First-principles data

rhombohedral NbTiN₂ (R3m, No. 160) | LDA | volume per atom 12.3 A^3/atom
AgI (F-43m) | PET-OMAD-S (machine-learned potential) | volume per atom 33.8 A^3/atom; vs experiment: volume = 34.31 Å³/atom (diffraction)
orthorhombic SrBiO₂Cl (Cmcm, No. 63) | HSE06+D3 | volume per atom 19.0 A^3/atom
monoclinic RbGeBr₃ (P2₁, No. 4) | r2SCAN+rVV10 | volume per atom 33.9 A^3/atom; vs experiment: RbGeBr3 (Pna21): volume = 34.80 Å³/atom (diffraction)
rhombohedral SrMgSn₂O₆ (R3, No. 146) | HSE | volume per atom 12.7 A^3/atom
monoclinic LaAsTe (P2₁/m, No. 11) | r2SCAN+D4 | volume per atom 29.2 A^3/atom; vs experiment: LaAsTe (Pnma): volume = 28.05 Å³/atom (153 K, diffraction)
cubic In₄SbAs₃ (P-43m, No. 215) | GGA-PBE | volume per atom 31.3 A^3/atom
monoclinic InGaPAs (Pm, No. 6), 1 + 1 superlattice | CHGNet 0.3.0+D3(BJ) (machine-learned potential) | volume per atom 23.7 A^3/atom
cubic Sr₂PdAs (Fm-3m, No. 225) | r²SCAN | volume per atom 26.1 A^3/atom
Cd2SeTe (P-4m2) | PBEsol+D3(BJ) | volume per atom 29.7 A^3/atom
Fe2RhGe (F-43m) | r²SCAN | volume per atom 12.7 A^3/atom
orthorhombic Cu₄AsTe₃ (Cmm2, No. 35) | GGA-PBEsol | volume per atom 20.5 A^3/atom
orthorhombic Co₂NiBe₂B (Cmcm, No. 63) | r²SCAN | volume per atom 8.6 A^3/atom
rhombohedral Pb₂NiMnO₆ (R3, No. 146) | r2SCAN+U | volume per atom 11.9 A^3/atom
hexagonal Mn₃B (P6₃22, No. 182) | r²SCAN | volume per atom 12.4 A^3/atom
K2Li2SiSe4 (P2/c) | r²SCAN | volume per atom 25.5 A^3/atom
SiC (P-3m1), no spin | GGA-PBE | volume per atom 10.8 A^3/atom; vs experiment: SiC (R3m): volume = 10.33 Å³/atom (diffraction)
HfNbN2 (P-6m2) | WC | volume per atom 11.0 A^3/atom
Ga4TeSeS2 (P3m1) | PBE+D3(BJ) | volume per atom 24.3 A^3/atom
Cs2ZrF6 (P-3m1) | GGA-PBEsol | volume per atom 19.4 A^3/atom; vs experiment: volume = 19.81 Å³/atom (diffraction)
orthorhombic CaI₂ (Pnnm, No. 58) | r2SCAN+rVV10 | volume per atom 40.5 A^3/atom
AlB2-type ScB₂, +0.8% biaxial strain in the (10-10) plane | GGA-PBEsol | volume per atom 10.0 A^3/atom; vs experiment: unstrained ScB2 (P6/mmm): volume = 10.08 Å³/atom (diffraction)
tetragonal WMo (P4/nmm, No. 129) | LDA | volume per atom 15.2 A^3/atom
zinc blende AlP, +1% uniaxial strain along [111] | PET-OMAD-S (machine-learned potential) | volume per atom 20.6 A^3/atom